r2SCAN+rVV10 predicts that the (103) facet of ErZnAsO (No. 129) (remark: may be polar) has a surface formation energy of 1.16 J m-2.
HSE06+SOC gives Ba3MgGe2 (No. 72) a relaxation-time-normalized electrical conductivity of the undoped crystal at room temperature of 0.00020 ×10¹⁸ per Ω m s, a relaxation-time-normalized electrical conductivity of the undoped crystal at 600 K of 0.061 ×10¹⁸ per Ω m s and a relaxation-time-normalized electrical conductivity of the undoped crystal at 900 K of 0.52 ×10¹⁸ per Ω m s.
r2SCAN predicts that Ti3Tl (No. 223) has a mass density of 7.98 g/cm^3, an energy relative to the most stable decomposition products of 8 meV per atom, a cohesion energy of 4.10 eV/atom and a D(EF) of 1.00 per eV per atom.
r2SCAN+rVV10 predicts that Ag2PbSnBr6 (No. 148) has a mean atoms-in-molecules (AIM) basin volume for Ag of 19.9 Å³, a mean atoms-in-molecules (AIM) basin volume for Pb of 24.8 Å³, a mean atoms-in-molecules (AIM) basin volume for Sn of 22.9 Å³ and a mean atoms-in-molecules (AIM) basin volume for Br of 36.3 Å³.
r2SCAN gives SiO2/4H-SiC(0001) interface with N on the C site (1.74×10¹⁴ per cm²) (remark: a nearly equal site gives another shift; a lone dopant may differ; an idealized interface; this method failed its lab check) an E_seg (bulk 4H-SiC → interface) of -0.08 eV.
MACE-MPA-0 (machine-learned potential) gives LuScNb2O8 (No. 8) an isotropic shear modulus μ (Hill approximation) of 44.58 GPa, an E_Hill of 120.2 GPa, a Voigt-Reuss-Hill Poisson ratio ν_VRH of 0.348, a longitudinal sound velocity vl (polycrystalline) of 6.181 km s⁻¹, a polycrystalline transverse sound velocity of 2.984 km s⁻¹ and a ΘD (elastic) of 407.2 K.
HSE06+D3 gives P2Te3 (No. 14) a computed electronic band gap of 1.13 eV.
r2SCAN predicts that Mg2AgGa5 (No. 139) has a width of the photon-energy range with hyperbolic dispersion of 0.00 eV and an absorptive part ε2 of the interband dielectric function averaged from 800 to 2500 nm of 67.
r2SCAN gives SrIrF6 (No. 225) an average electron effective mass of 6.00 m_e.
r2SCAN+rVV10 gives Rb2PtCl6 (No. 225) a band gap pressure coefficient of -96.5 meV/GPa, a computed change in band gap per unit volumetric strain of 1.87 eV, a computed derivative of the smallest direct gap with respect to ln V of 1.87 eV and a bulk modulus B of 19.4 GPa.
PBE0 predicts that a H–N defect pair (H_i–N_O) in alpha-Al2O3 (No. 167) (remark: N_O–H_i(+4) may not be converged; the host may rearrange around N_O–H_i(+4)) has a (+4/+2) level relative to the valence band maximum of 1.01 eV.
HSE06 gives CaPtP2O7 (No. 74) a computed lowest direct bandgap of 2.02 eV, a computed SOC-corrected band gap of 2.04 eV and a computed lowest direct bandgap including spin-orbit interaction of 2.05 eV.
r2SCAN+U gives RbVF3 (Pm-3m) (at 300 K) a phonon frequency at which cumulative κ_lat reaches 50% of the total of 127 cm-1 and a phonon frequency at which cumulative κ_lat reaches 90% of the total of 291 cm-1.
r2SCAN gives Sc4CNSe2 (No. 10) a shear elastic modulus of 90.6 GPa, a Young's modulus E of 220 GPa, a lateral contraction ratio ν of 0.21, a mass density of 4.77 g/cm^3, a bulk modulus B of 129 GPa and a universal elastic anisotropy index of 0.03.
LDA predicts that the (10-10) facet of Sc3NiAl3Si2 (No. 189) (11.3 Å film) has an electron work function of 3.57 eV.
PBE0 predicts that A15 V3Ge (No. 223) has a computed electronic band gap of 0.00 eV. In experiments on it, the band gap is 0 eV (a metal, no gap).